SrPt5 (P6/mmm)
functional: DFT (r2SCAN)
square root of the c-axis mean-square displacement (MSD) of Sr at 298 K: 0.123 Å
square root of the mean-square displacement (MSD) of Sr along an axis normal to c at 298 K: 0.083 Å
square root of the c-axis mean-square displacement (MSD) of Pt at 298 K: 0.062 Å
square root of the mean-square displacement (MSD) of Pt along an axis normal to c at 298 K: 0.078 Å

cubic boron arsenide, +1.6% uniaxial strain along [110]
functional: DFT (r2SCAN)
mean atomic volume: 13.9 Å³ per atom
measured: unstrained BAs (F-43m): volume 13.63 Å³/atom (diffraction)

tetragonal Rh2WMg (P4/mmm, No. 123)
functional: DFT (r2SCAN)
ΔEf: -0.33 eV per atom

monoclinic ZrMnLa2S6 (P2_1/c, No. 14), at 600 K
functional: DFT (r2SCAN)
κL along a: 0.84 W m⁻¹ K⁻¹
κL,b: 0.96 W m⁻¹ K⁻¹
κL,c: 0.89 W m⁻¹ K⁻¹

BiSb3Te4S2 (Pm)
functional: rVV10
ΔEf: -0.25 eV per atom

tetragonal Sn2Ni5MnN2 (I4/mmm, No. 139)
functional: hybrid DFT (HSE06)
calculated bandgap energy: 0.00 eV

mercury pyroantimonate pyrochlore, at 600 K
functional: DFT (r2SCAN)
median mean free path Λ of thermal energy carriers: 22 nm
median group velocity of heat-carrying phonons: 2.5 km/s
τ_median of heat-conducting phonons: 11 ps

monoclinic NiZr2S4 (Cm, No. 8), -1.5% uniaxial strain along [010]
functional: DFT (r2SCAN)
energy relative to the unstrained structure: 2.222 meV/atom
uniaxial stress σ (positive in tension): -2.381 GPa

tetragonal TiNdLiO4 (P4/nmm, No. 129), at 600 K
functional: DFT (r2SCAN)
phonon frequency at 50% of cumulative κ_lat (grain size 100 nm): 142 cm-1
phonon frequency at 90% of cumulative κ_lat (grain size 100 nm): 443 cm-1

tetragonal Ag3SbS4 (I-42m, No. 121)
functional: r2SCAN+SOC
remark: The undoped crystal's own electrons and holes change the coefficient by 10 μV/K or more up to 10¹⁹ per cm³ at 600 K and up to 10¹⁹ at 900 K, and the second set's often at heavier doping and lower temperature too. Those values, of which some even have their sign reversed, hang on the gap, and on giving electrons and holes the same relaxation time. r2SCAN usually makes a gap too narrow. HSE06 gives these bands a gap of 1.16 eV
S (undoped, 300 K): -585 μV K⁻¹
S (undoped, 600 K): -262 μV K⁻¹
S (undoped, 900 K): -166 μV K⁻¹

tetragonal YC2O6 (I-42d, No. 122)
functional: DFT (r2SCAN)
avg. Bader vol. (Y): 12.0 Å3
avg. Bader vol. (C): 3.1 Å3
avg. Bader vol. (O): 14.3 Å3

orthorhombic AgB3O5 (Pna2_1, No. 33), electron transport
functional: HSE06+SOC
thermopower at 600 K for a doping level of 1e+18 cm⁻³: -577 μV K⁻¹
thermopower at 600 K for a doping level of 1e+19 cm⁻³: -380 μV K⁻¹
thermopower at 600 K for a doping level of 1e+20 cm⁻³: -192 μV K⁻¹
thermopower at 600 K for a doping level of 1e+21 cm⁻³: -62 μV K⁻¹

beta-cadmium diphosphide(103) surface, outermost layer P, subsurface Cd, from the bulk band edges
functional: hybrid DFT (HSE06)
E_vac − E_VBM: 5.64 eV

tetragonal Au6MgCa (P4/mmm, No. 123)
functional: DFT (r2SCAN)
mean atomic volume: 18.5 Å³ per atom

triclinic C14H8N2O6U(01-2) surface (P-1, No. 2), outermost layer O, subsurface H, from the bulk band edges
functional: hybrid DFT (HSE06)
E_vac − E_VBM: 6.81 eV

vacancy-ordered double perovskite cesium tin(IV) chloride, electron transport
functional: r2SCAN+SOC
maximum power factor per unit relaxation time (PF/τ) at 300 K: 3.0 ×10¹⁰ W/(m K² s)
maximum power factor per unit relaxation time (PF/τ) at 600 K: 8.0 ×10¹⁰ W/(m K² s)
maximum power factor per unit relaxation time (PF/τ) at 900 K: 13 ×10¹⁰ W/(m K² s)

tetragonal distrontium iridium tetroxide (Sr2IrO4) (I4/mmm, No. 139)
functional: DFT (r2SCAN)
Ir 5d orbital occupancy per atom: 6.7
DOS-weighted average of E − EF over occupied Ir 5d states: -4.09 eV
O 2p orbital occupancy per atom: 5.1
DOS-weighted average of E − EF over occupied O 2p states: -4.01 eV

tetragonal BiGaAu5 (P4/mmm, No. 123)
functional: DFT (r2SCAN)
average imaginary part of the interband relative permittivity (800–2500 nm): 54

trigonal Al3CuNi2 (P3m1, No. 156)
functional: mBEEF
calculated bandgap energy: 0.00 eV

rhombohedral Pu3YO8 (R-3m, No. 166)
functional: r2SCAN+U
Vzz at the Y nucleus: 1.17 ×10²¹ V/m²
ηQ(Y): 0.40

Ca2Pd2Cu (C2/c)
functional: DFT (r2SCAN)
magnitude of CQ(Pd): 195 MHz
highest pure quadrupole resonance frequency of palladium: 51.7 MHz
Vzz at the Cu nucleus: -3.85 ×10²¹ V/m²
ηQ(Cu): 0.40
magnitude of CQ(Cu): 20.5 MHz
highest pure quadrupole resonance frequency of copper: 10.5 MHz

tetragonal Pt4Ni4Fe (I4/mmm, No. 139)
functional: DFT (r2SCAN)
absorption cross section per particle volume (C_abs/V) for a small sphere immersed in water, 400 to 700 nm: 13 μm²/μm³
absorption cross section per particle volume (C_abs/V) for a small sphere immersed in water, 700 to 1350 nm: 3.2 μm²/μm³

triclinic FeV5P6O24 (P1, No. 1)
functional: hybrid DFT (HSE06)
calculated direct band gap: 2.00 eV

hexagonal potassium hexafluorochromate(IV)
functional: r2SCAN+U
calculated bandgap energy: 1.20 eV

tetragonal SnCu2Pd5 (I4/mmm, No. 139)
functional: DFT (r2SCAN)
optical dielectric constant (real part, 633 nm): -8.1
imaginary dielectric function ε2(633 nm): 17

K4NaCuO2Se (P4/mmm)
functional: r2SCAN+rVV10
energy above the convex hull: 32 meV/atom
cohesive energy Ec: 3.16 eV per atom
density: 2.57 g/cm^3

BaSr2SiO5 (I4/mcm)
functional: PBEsol, at the ground state's structure
estimated energy separation from the Ce³⁺ 5d state to the conduction band minimum: 1.42 eV

tetragonal SnBa4F10 (I4/m, No. 87)
functional: DFT (r2SCAN)
elastic stiffness constant C11: 97.1 GPa
elastic stiffness constant C12: 47.3 GPa
elastic stiffness constant C13: 47.4 GPa
elastic stiffness constant C33: 97.8 GPa
elastic stiffness constant C44: 23.0 GPa
elastic stiffness constant C66: 24.1 GPa

rhombohedral Al4RhRu2 (R-3m, No. 166)
functional: MACE-MPA-0 (machine-learned potential)
polycrystalline shear modulus in the Voigt-Reuss-Hill approximation: 65.51 GPa
modulus of elasticity (Hill average): 173.2 GPa
elastic stiffness c11: 279.1 GPa
elastic stiffness c12: 106.3 GPa
elastic stiffness c13: 99.03 GPa
elastic stiffness c33: 292.4 GPa

Cu24Zr76 glass
functional: DFT (r2SCAN)
remark: a learned potential made the glass; this method failed its lab check
thermal conductivity at 300 K: 5.37 W m⁻¹ K⁻¹
κe at 300 K: 4.75 W m⁻¹ K⁻¹
phononic thermal conductivity kph at 300 K: 0.62 W m⁻¹ K⁻¹

monoclinic TcSe3O4 (Pm, No. 6)
functional: r2SCAN+rVV10
dNN(Tc–O): 1.70 Å
Se–Se nearest-neighbor distance: 2.31 Å

monoclinic HgPb2S2I2(010) surface (C2/m, No. 12), 4.4 Å film
functional: DFT (r2SCAN)
surface electron affinity χ: 3.51 eV